Simulation summary

With r²SCAN+rVV10, we obtain for monoclinic Ba2GeAsN (space group P21/m) a m_e*[010] of 0.11 m_e, an electron effective mass at 6° from [10−1] of 0.83 m_e and an electron effective mass m* along a direction tilted 23° from the reciprocal axis a* of 1.5 m_e. With r²SCAN+U+rVV10, we obtain for rokühnite (FeCl2·2H2O) a band gap pressure coefficient of -37.5 meV/GPa, a calculated volume deformation potential of the band gap a_V of 0.96 eV, a calculated rate of change of the minimum vertical gap with the natural logarithm of volume of 0.99 eV, a volume scaling exponent of the magnetic moment of 0.01 and a hydrostatic bulk modulus of 25.6 GPa. Experimentally, unstrained ZnTiO3 (R-3) has a density of 5.16 g/cm³. Experimentally, unstrained ZnTiO3 (ilmenite, R-3) has a = 5.08, c = 13.933 Å. Calculations on ilmenite-type ZnTiO3 (space group R-3) (+1% uniaxial strain along [0001]) with DFT-HSE06 yield a unit-cell edge length a of 5.063 Å, a unit-cell edge length c of 14.07 Å, a crystallographic density D_x of 5.143 g/cm3, an average distance from each atom to its closest neighbor of 1.901 Å, a d_min(O–first shell) of 1.867 Å and a first-shell O bond distance (max.) of 2.253 Å. With DFT-r2SCAN, we obtain for an orthorhombic magnesium titanate(111) slab (space group Ibca) a specific surface energy of 1.0 J/m^2. With DFT-r2SCAN, we obtain for orthorhombic BePd3 (space group Cmcm) a shear modulus G of 39.0 GPa, a Young's modulus of 109 GPa, a Poisson ratio (ν) of 0.40, a crystallographic density D_x of 10.4 g/cm3, a hydrostatic bulk modulus of 176 GPa and a Ranganathan–Ostoja-Starzewski anisotropy index of 1.5. With DFT-r2SCAN, we obtain for the (001) surface of Ni2GeSi (space group P21/m) (11.3 Å film) an average distance from each atom to its closest neighbor of 2.289 Å, a film thickness measured between the outermost atomic centers of 10.39 Å and a minimum interatomic distance of 2.245 Å. Calculations on monoclinic ZnAuPd (space group Cm) (biaxial ε_∥ = -2.25%, (001) plane) with DFT-r2SCAN yield a unit-cell edge length a of 8.373 Å, a b of 3.861 Å, a unit-cell edge length c of 5.715 Å, a crystallographic density D_x of 13.57 g/cm3, an average distance from each atom to its closest neighbor of 2.633 Å and a d_min(Zn–first shell) of 2.581 Å. Calculations on p-type conduction in orthorhombic LaAsTe (space group Pnma) with r²SCAN+SOC (remark: The undoped crystal's own electrons and holes change the coefficient by 10 μV/K or more up to 10¹⁸ per cm³ at 300 K, up to 10¹⁹ at 600 K and up to 10²⁰ at 900 K, and the second set's often at heavier doping and lower temperature too. Those values hang on the gap, and on giving electrons and holes the same relaxation time. r2SCAN usually makes a gap too narrow. HSE06 gives these bands a gap of 0.39 eV) yield a Seebeck coefficient at 900 K and a carrier concentration of 1e+18 cm⁻³ of 0 μV/K, a Seebeck coefficient at 900 K and a carrier concentration of 1e+19 cm⁻³ of 44 μV/K, a Seebeck coefficient at 900 K and a carrier concentration of 1e+20 cm⁻³ of 196 μV/K and a Seebeck coefficient at 900 K and a carrier concentration of 1e+21 cm⁻³ of 72 μV/K. Calculations on Co2TaSbO6 (space group R3) with r²SCAN+U+rVV10 yield a crystallographic density D_x of 7.39 g/cm3 and an energy above the convex hull of competing phases of 146 meV per atom. Calculations on Si on Ga's site in Mg2Ga2SeS4 (space group P-3m1) (in the growth that favours it most) with r²SCAN+rVV10 with HSE06 band edges (remark: further charges may be stable) yield a midgap formation energy of 1.28 eV. With r²SCAN+rVV10, we obtain for triclinic C8H34Al2N6O16P4 (space group P-1) an average volume of nitrogen atoms by Bader partitioning of 13.6 Å3, an average volume of hydrogen atoms by Bader partitioning of 4.2 Å3, an average volume of aluminum atoms by Bader partitioning of 3.5 Å3, an average volume of carbon atoms by Bader partitioning of 8.1 Å3, an average volume of phosphorus atoms by Bader partitioning of 2.8 Å3 and an average volume of oxygen atoms by Bader partitioning of 17.7 Å3. Calculations on tetragonal ZrHf2MgN (space group P4/mmm) with DFT-r2SCAN yield an unscreened Drude plasma frequency ħω_p of 3.89 eV, a lowest bare plasma energy over all polarisations of 3.70 eV, a position of the lowest plasmon resonance of 13.78 eV, a solar absorptance α_s (opaque) of 48 %, a luminous transmittance of a 10 nm thick film of 27 % and a hyperbolic bandwidth of 0.00 eV. With HISS, we obtain for triclinic Cr3Rb3Se2S4 (space group P1) (remark: doubtful) an electron effective mass of 0.50 m_e. With DFT-r2SCAN, we obtain for LiPaNS (space group R-3m) a m_e* (DOS) of 7.9 m_e, an effective density of states in the conduction band at 300 K of 5.6e+20 per cm³, an E(next same-spin CB) − E(lowest CB) of 0.13 eV, a hole effective mass m_p* of 9.2 m_e, a hole density-of-states effective mass of 17 m_e and an effective density of states in the valence band at 300 K of 1.8e+21 per cm³. Calculations on C11H10O5 (space group P21) with r²SCAN+rVV10 yield a 46 component of the elastic stiffness tensor in Voigt notation of 1.0 GPa. Calculations on trigonal IrRbCsF6 (space group P312) with DFT-r2SCAN yield an energy above hull (E_hull) of 70 meV per atom, a cohesive energy of 3.91 eV atom⁻¹, a crystallographic density D_x of 4.18 g/cm3 and a formation enthalpy with spin-orbit coupling of -2.399 eV atom⁻¹. When Ga6Fe6Sc (Immm) is measured, the volume is 13.99 Å³/atom (diffraction). Calculations on orthorhombic Ga6Fe6Sc (space group Immm) with DFT-r2SCAN yield a volume of 14 Å^3/atom. With DFT-r2SCAN, we obtain for monoclinic RhCoAs6 (space group C2/m) an average volume of cobalt atoms by Bader partitioning of 11.6 Å3, an average volume of rhodium atoms by Bader partitioning of 16.8 Å3 and an average volume of arsenic atoms by Bader partitioning of 19.4 Å3. Calculations on conduction-band electrons in cubic PrBa2SbO6 (space group Fm-3m) with r²SCAN+SOC yield a (PF/τ)_max (300 K) of 12 ×10¹⁰ W/(m K² s), a (PF/τ)_max (600 K) of 40 ×10¹⁰ W/(m K² s) and a (PF/τ)_max (900 K) of 73 ×10¹⁰ W/(m K² s). Calculations on tetragonal Cu2Mg9Y (space group I41/amd) with DFT-r2SCAN yield a volume of 21 Å^3/atom. Calculations on tetragonal Ga3ZnNi4Ca2 (space group P-4m2) with DFT-r2SCAN yield a crystallographic density D_x of 5.99 g/cm3. Calculations on tetragonal Cu2YGeSi (space group I4mm) with HSE12s (remark: without LO-TO splitting) yield a maximum zone-center phonon frequency (no LO-TO splitting) of 383 cm^-1. With SevenNet-l3i5+D3(BJ) (machine-learned potential), we obtain for cubic BiTaK2O6 (space group Fm-3m) a minimum optical phonon frequency ω_min at the Γ point (imaginary modes negative) of 47.99 cm^-1. Calculations on trigonal DyLi3Sb2 (space group P-3m1) with DFT-r2SCAN yield an interband absorption onset energy of 1.14 eV, a solar absorptance α_s (opaque) of 59 %, a luminous transmittance of a 10 nm thick film of 31 %, a hyperbolic bandwidth of 0.00 eV and an average imaginary part of the interband relative permittivity (800–2500 nm) of 2.2. With r²SCAN+U shifted to the HSE06 gap, we obtain for triclinic vanadium fluorophosphate (space group P-1) a calculated offset of the absorption onset above the band gap of 0.15 eV, an E_onset (direct absorption, α = 10/μm) of 3.89 eV, an absorption coefficient at 589 nm from direct transitions of 0.00 per μm and a maximum theoretical PV efficiency for a 0.5-micrometer-thick absorber (direct absorption only) of 9.7 %. With r²SCAN+DMFT at 600 K with a fixed double counting, we obtain for CrF3 (space group R-3c) (double counting: fixed, bands: r2scan, kelvin: 600) a share of the density of states projected onto magnetic ions at the poorer gap edge in dynamical mean-field theory (0 if there is no gap or a wide band sets it) of 83 %. With DFT-r2SCAN, we obtain for tetragonal InSc2YN4 (space group I-4m2) (biaxial ε_∥ = -0.8%, (001) plane) an out-of-plane strain normal to (001) of 0.555 %. Calculations on tetragonal PdIr3Sr2Si4 (space group P-4m2) with DFT-r2SCAN yield a worst-axis resistivity scaling figure of merit ρ_0 × λ of 51.9 ×10⁻¹⁶ Ω m². With DFT-r2SCAN, we obtain for orthorhombic Ni3Y2P (space group Fmmm) a real part ε_1 of the complex permittivity for 633 nm light of -9.3 and an imaginary permittivity ε″ at 633 nm of 21. With DFT-r2SCAN, we obtain for cubic perovskite cesium calcium hydride (remark: without LO-TO splitting) a maximum zone-center phonon frequency (no LO-TO splitting) of 1012 cm^-1. With DFT-r2SCAN, we obtain for monoclinic VSbO5 (space group C2/c) an average self-force constant of V of 798 N/m, an average self-force constant of Sb of 554 N/m and an average self-force constant of O of 263 N/m. Calculations on a Ge-on-Cu substitution in orthorhombic copper aluminate (space group Fddd) (1-in-4 replacement) with DFT-HSE06 (remark: doubtful: the run may have ended in a false, metastable or unconverged electronic or spin state) yield a spin polarization near the Fermi level of -99.72 % and a largest on-site spin moment of 0.406 Bohr magnetons.